Ni3Ga7 [Im-3m] by DFT-r2SCAN -> V/N 14.6 Å3/atom
Li3Ir [Fm-3m] by DFT (LDA) -> ρ 7.23 g/cc, density of states at the Fermi energy 0.15 per eV per atom
Cr(OH)2 [I4_122] by DFT-r2SCAN -> net magnetization 0.00 Bohr magnetons per atom
LuIn3 [Pm-3m] by DFT-PBEsol -> bulk modulus B 63 GPa
PdTe2 (palladium ditelluride) [P-3m1] by SCAN -> V/N 24.0 Å3/atom; vs measured: volume 23.90 Å³/atom (113 K, diffraction)
ZrSiC2 [P3m1], uniaxial strain ε = +1.2% along [11-20] by DFT-PBEsol -> computed direct gap Eg,dir 0.945 eV
Al6P5N [P31m] by DFT-PBEsol -> effective mass of electrons 0.38 mₑ
La3Cr2N6 [I4/mmm], non-spin-polarized by DFT-PBE -> shear modulus of elasticity 76 GPa, Young's modulus E 197 GPa